DFT results

Cu2InGaTe4 [I-4]; PET-MAD-S 1.6 (machine-learned potential); atomic volume: 31 Å³ per atom
Zn3As2 [P4_2/nmc]; AM05; atomic volume: 20 Å³ per atom; vs measured: volume = 20.33 Å³/atom (diffraction)
K2TiSe3 [C2/c]; r2SCAN+rVV10; calculated Eg (direct): 1.19 eV
Sr3Au4Si2 [C2/m]; r2SCAN; density of electronic states at εF: 0.42 per eV per atom
L12 NbZn3 [Pm-3m]; r2SCAN; volume-normalised absorption cross-section of a small spherical particle in water over 400–700 nm: 13 μm²/μm³; volume-normalised absorption cross-section of a small spherical particle in water over 700–1350 nm: 8.4 μm²/μm³
CuMg4Zn12Be2AlTe20 [I-4]; r2SCAN; heat of formation: -0.6 eV/atom
K2CuAgHf2Se6 [Amm2]; rev-vdW-DF2; atomic volume: 24 Å³ per atom
Cu2MnIn [Fm-3m]; PBE+D3; atomic volume: 14 Å³ per atom; vs measured: volume = 14.80 Å³/atom (diffraction)